DFT results

C16H14Cl2CuN4S2 (P21/c, No. 14) by r2SCAN+rVV10 => Bader volume averaged over Cu sites 12.6 Å^3, Bader volume averaged over C sites 10.0 Å^3, Bader volume averaged over N sites 13.9 Å^3, Bader volume averaged over H sites 6.1 Å^3, Bader volume averaged over S sites 25.5 Å^3, Bader volume averaged over Cl sites 32.9 Å^3
Co3Ni20B6 (Fm-3m), double counting: fixed, bands: pbesol, kelvin: 600 by PBEsol+DMFT at 600 K with a fixed double counting => percentage of magnetic-ion-derived states at the poorer edge of the DMFT gap E_g, reported as 0 if E_g is zero or set by a wide band 0.00 %
EuAg (Pnma, No. 62) by DFT-r2SCAN => magnetization 1.49 T, P(E_F) 34 %
fluorite CeO2 by DFT-HSE06 => theoretical minimum vertical gap between the valence and conduction bands 3.67 eV, theoretical SOC-corrected band gap 3.44 eV; vs expt.: smallest direct gap = 3.37 eV (fluorite, powder, diffuse reflectance), band gap = 3.2 eV (approximate value)
WMo (Cmmm) by PBEsol + SOC => phonon energy at 50% accumulation of the 77 K electrical resistivity 20 meV
zinc-blende GeSi by r2SCAN + SOC => depth of the split-off band below the valence-band maximum 0.18 eV, VB spin splitting 0.00 meV, conduction-electron spin splitting 0.00 meV
Sc2Fe2Ga (Immm, No. 71) by DFT-r2SCAN => Sc 3d projected DOS at the Fermi level (states/eV per Sc atom) 0.44, Fe 3d projected DOS at the Fermi level (states/eV per Fe atom) 0.60, Ga 4s projected DOS at the Fermi level (states/eV per Ga atom) 0.047, Ga 4p projected DOS at the Fermi level (states/eV per Ga atom) 0.49
cubic KBr(100) covered by fcc Au(100) by r2SCAN+rVV10 => shortest distance across the interface 3.19 Å, interfacial dipole 1.40 eV
Fe3O4 (P21/m, No. 11) by r2SCAN+U => modulus of elasticity in shear 61 GPa, elastic modulus (E) 163 GPa; vs expt.: Fe3O4 (cubic, Fd-3m): Young's modulus = 230 GPa (polycrystal, 293 K, isotropic average from single-crystal data); Fe3O4 (magnetite, inverse spinel, Fd-3m): shear modulus = 60.3 GPa (single crystal, VRH average from single-crystal constants, GHz ultrasonic interferometry)
K2V(CO3)(PO4) (P21/m, No. 11) by r2SCAN+U => magnitude of the V quadrupole coupling constant 9.17 MHz, highest pure quadrupole resonance frequency of vanadium 1.93 MHz, carbon electric field gradient (V_zz) 2.73 ×10²¹ V/m², C-site field-gradient asymmetry parameter 0.48, phosphorus electric field gradient (V_zz) -2.61 ×10²¹ V/m², P-site field-gradient asymmetry parameter 0.26
MgRhPdZn (F-43m) by DFT-PBEsol => lowest zone-center optical phonon frequency (negative if imaginary) 161.2 1/cm
hexagonal MoSe2(0001) covered by orthorhombic SrNbO3(010) by r2SCAN+rVV10 => shortest distance across the interface 3.16 Å, interfacial dipole -2.08 eV